Calculated properties

[DFT (r2SCAN)] Ca5ScAg6 (space group Cmmm): volume-normalized absorption cross section of a small nanosphere in water (400–700 nm) = 46 μm²/μm³, volume-normalized absorption cross section of a small nanosphere in water (700–1350 nm) = 8.0 μm²/μm³
[r²SCAN+rVV10] La(0001) [P6₃/mmc]/MoSi₂(001) [I4/mmm] interface: work per unit area to separate the interface into two free surfaces = 3.35 J m-2, shortest nearest-neighbour distance across the interface = 2.92 Å, contact potential difference Φ(film) − Φ(substrate) = -1.21 eV
[DFT (r2SCAN)] Zr6NiTe2 (space group P-62m): real part of the dielectric function at 633 nm = 2.9, ε″(633 nm) = 21
[MACE-MPA-0 (machine-learned potential)] Co2CuAl2 (space group I4/mmm) (remark: doubtful: it relaxed to a cell whose proportions differ from the given one's by over 8%): formation energy = -0.29 eV/atom
[DFT (r2SCAN)] MnPt₂Zn₂ (space group Cmmm, no. 65): electronic density of states at the Fermi level N(EF) = 0.30 per eV per atom
[DFT (r2SCAN)] Mg₃Pd₂Ga (space group Fd3̄m, no. 227): Pd 4d PDOS at EF (states/eV/Pd atom) = 0.21, Ga 4s PDOS at EF (states/eV/Ga atom) = 0.088, Ga 4p PDOS at EF (states/eV/Ga atom) = 0.72
[rev-vdW-DF2] SrSiO3 (space group Pm-3m), Ir substituting for Sr, 1 in 8 (remark: doubtful): calculated width of the largest electronic gap close to EF = 0.832 eV
[DFT (r2SCAN)] SrIn₇ (space group Fm3̄m, no. 225): Sr 4d PDOS at EF (states/eV/Sr atom) = 0.50, In 5s PDOS at EF (states/eV/In atom) = 0.14, In 5p PDOS at EF (states/eV/In atom) = 0.38
[DFT (r2SCAN)] Sr₆Ir₅O₁₅ (space group R32, no. 155): Ir 5d PDOS per atom integrated over occupied states = 6.9, iridium 5d band centre (filled states only, valence band top at zero) = -3.64 eV, O 2p PDOS per atom integrated over occupied states = 5.0, oxygen 2p band centre (filled states only, valence band top at zero) = -4.44 eV
[DFT (r2SCAN)] CdZn₂O₃ (space group Cc, no. 9): mean phonon frequency ⟨ω⟩ for Cd atoms = 121 cm-1, mean phonon frequency ⟨ω⟩ for Zn atoms = 181 cm-1, mean phonon frequency ⟨ω⟩ for O atoms = 430 cm-1
[r²SCAN+rVV10 shifted to the HSE06 gap] diborane (B₂H₆) (space group P2₁/c, no. 14): long-wavelength refractive index = 1.52, electronic dielectric constant = 2.32, 589 nm refractive index = 1.54, long-wavelength birefringence = 0.078, birefringence value (Δn) at λ = 589 nm = 0.082, Abbe's number = 55
[DFT (r2SCAN)] Sr₃Ag₂Zn₂P₄ (space group P3̄m1, no. 164): calculated electronic band gap = 0.00 eV
[a dielectric-dependent hybrid with spin–orbit coupling] Ca₀.₅Sr₀.₅TiO₃–KTaO₃ heterointerface (substrate: KTa₀.₅Sb₀.₅O₃(001)) (remark: this method failed a lab check: barrier for electrons): CBO (second layer − the first layer) = -0.192 eV
[DFT (r2SCAN)] stannite-type CFTSe(110) surface, Se-terminated, with 2 Cu beneath, from the bulk band edges: surface electron affinity (EA) = 5.14 eV
[DFT (PBEsol)] AlB2-type zirconium diboride: lowest ω_opt(Γ) (< 0 if imaginary) = 461.1 cm-1
[DFT (PBEsol)] BeZnSn2N4 (space group I-4) (remark: doubtful): εs = 13.7
[DFT (r2SCAN)] Sc₂O₂(SeO₃) (space group P2₁/c, no. 14): mean atoms-in-molecules (AIM) basin volume for Sc = 8.6 Å3, mean atoms-in-molecules (AIM) basin volume for Se = 15.7 Å3, mean atoms-in-molecules (AIM) basin volume for O = 14.9 Å3
[DFT (r2SCAN)] Na2Mg2FeH8 (space group Pbam): maximum phonon wavenumber = 1860 cm-1, average phonon frequency ⟨ω⟩ = 734 cm-1, TD derived from the average phonon frequency = 1408 K, maximum phonon gap width Δω_max = 195 cm-1, zero-point vibrational energy = 136.5 meV per atom, specific heat at constant volume at 298 K = 1.04 J g⁻¹ K⁻¹
[r²SCAN+rVV10] LiNO₂·H₂O (space group P2₁/c, no. 14): mean force-constant self-term for Li = 67 N/m, mean force-constant self-term for N = 645 N/m, mean force-constant self-term for H = 251 N/m, mean force-constant self-term for O = 427 N/m
[PET-OMAD-S (machine-learned potential)] Ca4SbS2Cl (space group I4/mmm), on the lattice of Ca4AsS2Cl: Hill shear modulus = 33.38 GPa, E_Hill = 85.19 GPa, C11 = 154.7 GPa, C12 = 24.65 GPa, C13 = 22.85 GPa, C33 = 123.9 GPa
[DFT (r2SCAN)] BaCu₂P₂ (space group I4/mmm, no. 139) (remark: metallic, and in good metals electrons carry most of the heat): electronic part of the thermal conductivity at 300 K derived from the electrical resistivity via the W–F law = 28 W/(m K), Pugh's ductility index (B/G) = 1.90, vl = 4.66 km/s, vt = 2.59 km/s, average sound velocity = 2.88 km/s, Debye temperature = 320 K, minimum lattice thermal conductivity κ_min = 0.76 W/(m K)
[DFT (r2SCAN)] Sc4GaN2S (space group P-6m2) (remark: metallic, and in good metals electrons carry most of the heat): Pugh's ductility index (B/G) = 1.41, vl = 7.71 km/s, vt = 4.65 km/s, average sound velocity = 5.14 km/s, Debye temperature = 620 K, minimum lattice thermal conductivity κ_min = 1.5 W/(m K)
[DFT (r2SCAN)] rubidium tetraperoxotantalate (Rb₃Ta(O₂)₄) (space group I4̄2m, no. 121) (remark: signs depend on the cell's orientation): r63^ion = 1.34 pm/V, r41^ion = -0.12 pm/V
[DFT (PBEsol)] chalcopyrite copper aluminum ditelluride: lowest ω_opt(Γ) (< 0 if imaginary) = 57.20 cm-1, average lattice thermal conductivity at 300 K = 12.36 W/(m K), phonon thermal conductivity κph in the plane normal to c at 300 K = 12.40 W/(m K), c-axis lattice thermal conductivity at 300 K = 12.28 W/(m K), mean phonon thermal conductivity κph at 300 K, excluding phonon-isotope scattering = 12.67 W/(m K) [observed: thermal conductivity = 0.0325 W/(cm K) (chalcopyrite), thermal conductivity = 5.6 W/(m K) (300 K, less the electrons' part), thermal conductivity = 0.032 W/(cm K) (chalcopyrite)]